Calculated properties

## tetragonal silver gallate (AgGaO2) (I-42d, No. 122)
DFT-r2SCAN results
∂Eg/∂p: -0.7 meV/GPa
calculated hydrostatic deformation potential of the gap (dE_g/dlnV): 0.08 eV
calculated slope of the minimum direct gap vs. ln(V/V0): -0.33 eV
bulk modulus: 110 GPa
measured: AgGaO2 (delafossite, R-3m): bulk modulus = 172 GPa (powder, high-pressure X-ray diffraction)

## Ca2MgPt2 (Immm), (100) surface, 6.4 Å film
r2SCAN+rVV10+SOC results
electron work function: 3.59 eV

## RhAsTe (P213)
r2SCAN shifted to the HSE06 gap results
direct absorption coefficient at 589 nm: 43 per μm
theoretical maximum power conversion efficiency of a 0.5 μm thick solar cell from direct absorption: 22.0 %

## cubic aluminium arsenide, (1 1 0) slab
r2SCAN+rVV10 results
surface IP: 5.64 eV
measured: AlAs (F-43m): surface ionisation energy = 6 eV

## double perovskite La2MgPtO6, Pt_La defect
r2SCAN with HSE06 band edges results
(-2/-3) triple acceptor level above the valence band: 2.92 eV
(-2/-3) triple acceptor level below the conduction band: 0.98 eV

## VWMo2Si8 (Cmm2), (010) surface, 3.9 Å film
HISS+SOC results
calculated energy gap: 0.00 eV

## Na6CoF8 (Fm-3m)
r2SCAN+U results
energy separation to the next valence band of the same spin: 0.00 eV
absolute VBM↑–VBM↓ separation: 0.74 eV

## tetragonal CoPtAs (P4/nmm, No. 129), using the CoNiAs cell parameters
DFT-r2SCAN results
mean NN distance: 2.262 Å
average distance from the Pt site to its first coordination shell: 2.325 Å

## GaSb0.625As0.375/Al0.375In0.625As heterojunction (substrate: InP(001))
HSE06 with spin–orbit coupling results
Ec(In0.625Al0.375As) - Ec(GaAs0.375Sb0.625): -0.168 eV
Ev(GaAs0.375Sb0.625) - Ev(In0.625Al0.375As): 0.669 eV
calculated band gap Eg of GaSb0.625As0.375: 0.648 eV
calculated band gap Eg of Al0.375In0.625As: 1.149 eV

## orthorhombic MoNiRh2 (Pmmn, No. 59)
DFT-r2SCAN results
ρ × λ (worst axis): 19.8 ×10⁻¹⁶ Ω m²

## monoclinic Nb3Rh7 (C2/m, No. 12), (1 0 0) slab, t_film = 6.9 Å
DFT-HSE06 results
calculated energy gap: 0.00 eV

## Na2Ga2O2SeS (Pm)
DFT-HSE06 results
calculated energy gap: 3.51 eV

## tetragonal Sr2TaNb4O9 (P4/mmm, No. 123), C_O defect (next to 2 Ta), 1 of 18 replaced
DFT-PBEsol results
substitutional energy: 5.45 eV

## Cs2LiCr(CN)6 (Fm-3m)
DFT-r2SCAN results
mean atomic volume: 19.5 Å³/atom
measured: Cs2LiCr(CN)6 (P21/c): volume = 19.45 Å³/atom (diffraction)

## hexagonal TaVB4 (P6/mmm, No. 191), (11-20) slab, t_film = 9.1 Å
HSE12s results
remark: doubtful: it includes the strain energy of another functional's geometry
surface energy σ: 2.92 J/m2

## tetragonal TiV5Pt2 (P-4m2, No. 115)
DFT-r2SCAN results
plasma frequency ωp: 1.97 eV
rms electron group velocity at EF: 1.62 ×10⁵ m/s
smallest intraband plasma frequency: 1.95 eV
max. plasma freq.: 1.98 eV

## monoclinic MgMn5Se6 (C2/m, No. 12)
DFT-r2SCAN results
energy separation to the next valence band of the same spin: 0.00 eV

## Mg6CdZnO8 (P4/mmm)
DFT-r2SCAN results
static dielectric constant ε0: 14.5

## In(101) [I4/mmm]/Co2FeGa(111) [Fm-3m] interface, fit 3
r2SCAN+rVV10 results
ideal work of separation: 2.96 J/m2
shortest interfacial contact distance: 2.50 Å
contact potential difference: -0.133 eV

## Ag2Cd2P3S9 (R32)
DFT-HSE06 results
ΔEf: -0.42 eV/atom

## HoMoB4 (Pbam), B vacancy, site 4h at 0.21 0.81 0.5
r2SCAN with HSE06 band edges results
remark: further charges may be stable; 4f levels left out
(+1/0) donor level above the valence band: 0.27 eV
(+1/0) donor level below the conduction band: 0.23 eV

## orthorhombic RuTa3S8 (Imm2, No. 44)
r2SCAN+rVV10 results
relative change in magnetic moment per unit volumetric strain, (dM/M)/(dV/V): 1.74

## SmSb2O4Br (P4/mmm)
DFT-HSE06 results
mean atomic volume: 16.6 Å³/atom

## hexagonal Ti5Sb3 (P6_3/mcm, No. 193)
r2SCAN with spin–orbit coupling results
MAE per unit volume: 0.14 MJ/m³
magnetic anisotropy energy (MAE): 0.043 meV per magnetic atom
magnetization due to electron spin: 0.12 T